Simulation summary

With r²SCAN with HSE06 band edges, we obtain for Cl on F's site in CaF2 (space group Pnma) (site 4c at 0.48 0.25 0.84, in the growth that favours it most) (remark: further charges may be stable) an E_f(q = +3, EF = E_VBM) of -2.13 eV, an E_f(q = +2, EF = E_VBM) of -1.95 eV, an E_f(q = 0, EF = E_VBM) of 1.14 eV and an E_f(q = -1, EF = E_VBM) of 11.50 eV.

Calculations on orthorhombic In₄Pt₄Ba₃ (space group No. 71) with r2SCAN yield a volume of 25.3 Å3/atom.

With r2SCAN, we obtain for monoclinic Sc₆PTe₃S₂ (space group No. 12) an absorptive part ε2 of the interband dielectric function averaged from 800 to 2500 nm of 16.

With r²SCAN+rVV10, we obtain for orthorhombic Sc₂SrTe₄ (space group No. 62) a conduction-band effective mass of 0.58 m_e.

Calculations on rhombohedral Nd₂(C₃H₂O₆)₃·6H₂O (space group No. 155) with r²SCAN and r²SCAN+rVV10 yield a highest linear electro-optical (Pockels) coefficient of 1.24 pm/V, a maximum electro-optic figure of merit n³r of 4.60 pm/V and a largest n³r divided by the dielectric constant along the field of 0.91 pm/V.

With r²SCAN+rVV10, we obtain for C14H14S2 (space group P21/c) a c-axis hole effective mass of 1.6 m_e, an effective mass of holes normal to the (100) plane of 5.7 m_e and a hole eff. mass (b direction) of 10 m_e.

With SOGGA11, we obtain for rhombohedral ZnHg₃SnTe₅ (space group No. 160) a hole effective mass (harmonic mean over directions) of 0.760 m_e.

With r2SCAN, we obtain for cubic Rh₃V (space group No. 221) a volume of 13.4 Å3/atom. As measured, Rh3V (Pm-3m) has a volume of 13.66 Å³/atom (diffraction).

Calculations on an oxygen self-interstitial (Oᵢ) in burnt lime with r²SCAN with HSE06 band edges yield a zero-phonon energy for hole capture at a centre of charge -2 of 3.12 eV, a reorganisation energy λ for hole capture by a centre of charge -2 of 1.23 eV, an average phonon energy for hole capture in charge state -2 of 39 meV, a lower limit on the Huang–Rhys factor for hole capture by a center of charge -2 of 31.9, a ΔEb (classical, nonradiative hole capture, q = -2) of 0.72 eV and a PL peak position for radiative hole capture by the -2 charge state of 1.88 eV.

Calculations on Dy2Co3Ge5 (space group C2/c) with r2SCAN yield a total mag. moment w/o 4f contribution of 1.01 μB per formula unit, a magnetization μ₀M without 4f moments of 0.074 T and a degree of spin polarisation at the Fermi energy in per cent (4f moments omitted) of -6.

Calculations on rhombohedral Pt₃CuO₈ (space group No. 166) (at a temperature of 600 K) with r²SCAN+rVV10 yield a 100 × F_cubic/F_harmonic at classical thermal displacements of 17, a four-phonon share of heat-carrying phonon scattering in per cent of 8 and a percentage contribution of tunneling to thermal conductivity of 2.

With PET-MAD-S 1.6 (machine-learned potential), we obtain for orthorhombic CsFr₃Br₄F₄ (space group No. 38) a Hill shear modulus of 8.63 GPa, a VRH Young's modulus of 23.19 GPa, a Poisson's ratio (Voigt–Reuss–Hill average) of 0.343, an isotropic aggregate VP of 2.632 km s⁻¹, an isotropic aggregate VS of 1.286 km s⁻¹ and an elastic-constant Debye temperature TD of 135.8 K.

Calculations on triclinic C₅H₁₆ClN₂O₄PPd (space group No. 2) with r²SCAN+rVV10 yield a volume of 9.2 Å3/atom. Measurements on it find a volume of 9.53 Å³/atom (100 K, diffraction).

Calculations on HfTe5 (space group Cm) with r²SCAN+rVV10 (remark: has imaginary modes) yield a most negative phonon frequency of -18 cm^-1, a maximum phonon frequency of 186 cm^-1 and a maximum longitudinal phonon frequency at the Gamma point of 186 cm^-1.

With HSE06, we obtain for Ca on Y's site next to interstitial H in cubic Y2O3 (space group Ia-3) a metastable charge-state transition level (0/−1) referenced to the VBM of 5.63 eV, a metastable charge-state transition level (0/−1) under the CBM of 0.02 eV, a metastable charge-state transition level (−1/−2) referenced to the VBM of 2.10 eV and a metastable charge-state transition level (−1/−2) under the CBM of 3.56 eV.

Calculations on monoclinic CeSr₃Na₂S₆ (space group No. 12) with r²SCAN+rVV10 shifted to the HSE06 gap yield a computed optical absorption onset relative to Eg of 0.23 eV, a direct absorption onset at α = 10 μm⁻¹ of 2.74 eV, an absorption coefficient at 589 nm from direct transitions of 0.00 per μm and an ideal solar cell efficiency η (thickness L = 0.5 μm, direct absorption) of 10.0 %.